{"compound": "Fe2MgBr8", "space_group": "C2/m", "method": "r2SCAN+U+rVV10 shifted to the HSE06 gap", "refractive index at 589 nm (along b)": 1.99, "refractive index at 589 nm (at 11° from c)": 2.13, "refractive index at 589 nm (at 14° from a)": 2.23}
{"compound": "CsInSnCl6", "space_group": "P312", "method": "r2SCAN+rVV10 shifted to the HSE06 gap", "onset of direct absorption at 1 per μm [eV]": 4.04, "computed onset above band gap [eV]": 0.25, "onset of direct absorption at 10 per μm [eV]": 4.86, "direct absorption at 589 nm [per μm]": 0.00, "efficiency of an ideal solar cell 0.5 μm thick by direct absorption [%]": 0.0}
{"compound": "Pb(OH)I", "space_group": "Pnma", "system": "H vacancy, in equilibrium with the phases into which the crystal would decompose", "method": "r2SCAN with HSE06 band edges", "remark": "further charges may be stable", "formation energy with Fermi level at valence band top (charge -1) [eV]": 2.23}
{"compound": "Pt2Mg", "space_group": "C2/m", "method": "r2SCAN", "remark": "metallic, and in good metals electrons carry most of the heat", "bulk over shear modulus": 2.39, "longitudinal sound speed [km/s]": 4.32, "transverse sound speed [km/s]": 2.24, "mean sound speed [km/s]": 2.50, "Debye temperature [K]": 300, "minimum lattice thermal conductivity [W/(m K)]": 0.79}
{"compound": "Rb2KH3", "space_group": "Immm", "method": "r2SCAN+rVV10", "rms displacement along one axis at 298 K (Rb) [Å]": 0.167, "rms displacement along one axis at 298 K (K) [Å]": 0.168, "rms displacement along one axis at 298 K (H) [Å]": 0.209}
{"compound": "Sc3AsS", "space_group": "P2_1/m", "method": "SG4", "volume [Å³/atom]": 19.7}
{"compound": "ZnCu2Ti", "space_group": "Fm-3m", "method": "r2SCAN", "states at the Fermi level per eV per atom of its element (Ti 3d)": 1.01, "states at the Fermi level per eV per atom of its element (Cu 3d)": 0.10, "states at the Fermi level per eV per atom of its element (Zn 3d)": 0.011}
{"compound": "C6H16Al2Cl4N2", "space_group": "P-1", "system": "pressurized to 0.5 GPa", "method": "PET-OMAD-S+D3(BJ) (machine-learned potential)", "lowest optical phonon at the zone centre (negative if imaginary) [cm⁻¹]": 63.22}
{"compound": "dittmarite-type KNiPO4·H2O", "method": "r2SCAN+U and HSE06", "static permittivity": 7.1}
{"compound": "RhFeSe2", "space_group": "P-4m2", "system": "nanosheet, layer count 1", "method": "r2SCAN+D3(BJ)", "cleavage energy [J/m2]": 0.48}
{"compound": "Sn2MnSc6", "space_group": "P-62m", "method": "r2SCAN", "electrons per atom (filled shells, Sc 3d)": 1.8, "band centre from the Fermi level (filled shells, Sc 3d) [eV]": -1.18, "electrons per atom (filled shells, Mn 3d)": 5.6, "band centre from the Fermi level (filled shells, Mn 3d) [eV]": -2.68, "electrons per atom (filled shells, Sn 5s)": 1.4, "band centre from the Fermi level (filled shells, Sn 5s) [eV]": -7.54}
{"compound": "amorphous O-Hf-Si (16.7 at.% Hf and 16.7 at.% Si, balance O)", "system": "boron interstitial", "method": "HSE06", "remark": "this method failed its lab check; a learned potential made the glass", "standard deviation over sites of the transition level above valence band (+3/+2) [eV]": 0.34, "standard deviation over sites of the transition level above valence band (+2/+1) [eV]": 0.61, "standard deviation over sites of the transition level above valence band (+3/+1) [eV]": 0.31}
{"compound": "B7NP6", "space_group": "R3", "method": "GFN1-xTB (tight binding)", "volume [Å³/atom]": 10.9}
{"compound": "1T-ZrS2", "space_group": "P-3m1", "method": "r2SCAN+rVV10", "shear modulus [GPa]": 25.7, "Young's modulus [GPa]": 62.7, "Poisson ratio": 0.22, "density [g/cm³]": 3.76, "hydrostatic bulk modulus [GPa]": 29.1, "universal anisotropy index": 5.2, "experimental value": "density = 3.87 g/cm³ (C6 (CdI2 type), 298 K), bulk modulus = 32.7 GPa (powder, synchrotron XRD without pressure medium)"}
{"compound": "Cr2Ag5Cl12", "space_group": "C2/m", "method": "r2SCAN+U", "mean Bader charge (Ag) [e]": 0.68, "mean Bader charge (Cr) [e]": 1.66, "mean Bader charge (Cl) [e]": -0.56}
{"compound": "Al2MgCl8", "space_group": "C2/c", "system": "electrons in the conduction band", "method": "HSE06+SOC", "Seebeck coefficient at 300 K (doping 1e+18 per cm³) [μV/K]": -392, "Seebeck coefficient at 300 K (doping 1e+19 per cm³) [μV/K]": -202, "Seebeck coefficient at 300 K (doping 1e+20 per cm³) [μV/K]": -63}